Simulation summary

Within r2SCAN, cubic Y3InN (Pm-3m) (remark: doubtful: two programs disagree under PBEsol) is found to have a volume of 22.3 Å³/atom.
CsRbO2Cl (Cm) was studied in MACE-MPA-0 (machine-learned potential), where its volume equals 31.1 Å³/atom.
Within r2SCAN, orthorhombic Nb2WAu (Cmmm) is found to have a volume of 17.1 Å³/atom.
orthorhombic Pd2Cd5Au (Cmmm) was studied in PBEsol, where its volume equals 17.6 Å³/atom.
V2Fe3Rh3 (Pmmm) was studied in r2SCAN, where its volume equals 13.1 Å³/atom.
RbK4AuAs2 (R-3m) was studied in MS1, where its volume equals 33.5 Å³/atom.
chalcopyrite CuAlS2 was studied in r²SCAN+rVV10, where its volume equals 18.1 Å³/atom. Measurements on it find a volume of 18.57 Å³/atom (diffraction).
Within r²SCAN+rVV10, PbSnI4 (C2/m) is found to have a volume of 41.5 Å³/atom.
WO3 (P212121) was studied in r2SCAN, where its volume equals 13.5 Å³/atom. In the lab, WO3 (P21/c) shows a volume of 13.24 Å³/atom (diffraction).
BaSr5Au4Zn4As8 (C2/m) (at 2 GPa) was studied in PBEsol, where its volume equals 23.0 Å³/atom.
tetragonal In2Te3 (I4_1md) was studied in PET-OMAD-S (machine-learned potential), where its volume equals 40.6 Å³/atom. In the lab, In2Te3 (F-43m) shows a volume of 35.18 Å³/atom (diffraction).
Ti3Ru (Fm-3m) (at 5 GPa) was studied in BEEF-vdW (remark: doubtful), where its volume equals 15.2 Å³/atom.
ScCr2Ge2 (I4/mmm) (-1.5% biaxial strain in the (001) plane) was studied in SOGGA, where its volume equals 15.2 Å³/atom.
orthorhombic Ba2FeNi2N2 (Cmce) was studied in r2SCAN, where its volume equals 19.9 Å³/atom.
Within SCAN, Ti2SnC MAX phase is found to have a volume of 14.7 Å³/atom.
Within r2SCAN, rhombohedral Pr2Ni3Ga (R-3m) is found to have a volume of 17.3 Å³/atom.
trigonal Ca3Al3Sn2NbO14 (P321) was studied in r2SCAN, where its volume equals 12.8 Å³/atom.
Within r²SCAN+rVV10, Ag2ScCl7 (C2/m) is found to have a volume of 24.7 Å³/atom.
Within PBEsol, orthorhombic In2Ag4BiSb (Amm2) is found to have a volume of 21.8 Å³/atom.
Sr3InAs3 (Cmce) was studied in r²SCAN+rVV10, where its volume equals 30.2 Å³/atom.
Within r²SCAN+U+rVV10, monoclinic LiFe2Cl6 (C2) is found to have a volume of 23.6 Å³/atom.
Within rVV10, rhombohedral Ca2Rh3Mg (R-3m) is found to have a volume of 19.2 Å³/atom.
Within r²SCAN+rVV10, monoclinic Hg4As6O11 (C2/c) is found to have a volume of 19.1 Å³/atom.
Within BLYP, Al3AsSb2 (P3m1) is found to have a volume of 29.7 Å³/atom.
rhombohedral Cu3NbSeS3 (R3m) was studied in r2SCAN, where its volume equals 21.1 Å³/atom.
SrCaSiO4 (P21/m) was studied in r2SCAN, where its volume equals 13.9 Å³/atom. Experiment gives SrCaSiO4 (Pna21) a volume of 13.21 Å³/atom (diffraction).
ilmenite NiTiO3 (R-3) was studied in PBEsol, where its volume equals 9.8 Å³/atom. Experimentally, it has a volume of 10.08 Å³/atom (diffraction).
Within r2SCAN, VWO4 (P21/m) (4 + 4 superlattice) is found to have a volume of 11.3 Å³/atom.
Within GFN1-xTB (tight binding), CSi7 (Amm2) is found to have a volume of 19.1 Å³/atom.
Within HSE06, Cs2Sn5Si3B16N16F24 (P1) is found to have a volume of 16.1 Å³/atom.
Within r²SCAN+rVV10, monoclinic KPb2ScCl8 (P2/m) is found to have a volume of 29.7 Å³/atom.
Within r2SCAN, tetragonal YTi2S4I (P4/mmm) (-3% biaxial strain in the (001) plane) is found to have a volume of 25.2 Å³/atom.